* Ba4AgIn [P4/mmm]: r²SCAN volume 47 Å³/atom
* MnTh3N6 [Cmc21]: r²SCAN volume 15 Å³/atom
* Ca2GaBiSb [Pmmn]: r2SCAN+rVV10 volume 28 Å³/atom
* rhombohedral In3Ga2P2Sb3 [#160]: r2SCAN+D4 volume 29 Å³/atom
* monoclinic Mg3Te2S [#8]: PET-OMAD-S+D3(BJ) (machine-learned potential) volume 27 Å³/atom
* monoclinic Bi2Sn3S6 (bismuth tin sulfide) [#12]: r2SCAN+rVV10 volume 25 Å³/atom
* cubic Cu7SnS8 (copper tin sulfide) [#216]: r²SCAN volume 18 Å³/atom
* tetragonal LaY3Co8P8 (lanthanum yttrium cobalt phosphide) [#123]: r²SCAN volume 14 Å³/atom
* tetragonal ZnSc2CSn [#123]: WC volume 17 Å³/atom
* triclinic AlVO4 (aluminum vanadium oxide) [#2]: HSE06 volume 12 Å³/atom
* monoclinic In4GaP2As3 [#8]: PBEsol volume 26 Å³/atom
* monoclinic AlV2O5 (aluminum vanadium oxide) [#15]: r2SCAN+U volume 11 Å³/atom
* tetragonal Zr2Rh2Ag intermetallic [#127]: r²SCAN volume 18 Å³/atom
* SbS3 [Cmcm]: r2SCAN+D3(BJ) volume 22 Å³/atom
* monteponite (CdO), biaxially strained by +2% in the (001) plane: rev-vdW-DF2 volume 14 Å³/atom; vs experiment: unstrained CdO (Fm-3m): volume 12.95 Å³/atom (diffraction)
* tetragonal BaAu6Sb2 (barium gold antimonide) [#123]: r²SCAN volume 23 Å³/atom
* monoclinic Ag2Ge13O24 [#6]: r²SCAN volume 10 Å³/atom
* tetragonal Ba6Gd2Te3O18 [#139]: r²SCAN volume 16 Å³/atom
* monoclinic BeMg2CdTe4 (beryllium magnesium cadmium telluride) [#8]: PBEsol volume 30 Å³/atom
* trigonal CoMo4S8 (cobalt molybdenum sulfide) [#156]: PBEsol volume 17 Å³/atom
* Ru4PtGa5 [P4/mmm]: r2SCAN+SOC volume 14 Å³/atom
* FrCs2I3F6 [C2/m]: PBEsol volume 27 Å³/atom
* triclinic C4H15N9O12 [#2]: r2SCAN+rVV10 volume 8 Å³/atom; vs experiment: volume 8.87 Å³/atom (173 K, diffraction)
* RbMnTe2 [I-4m2]: PET-OMat-S (machine-learned potential) volume 35 Å³/atom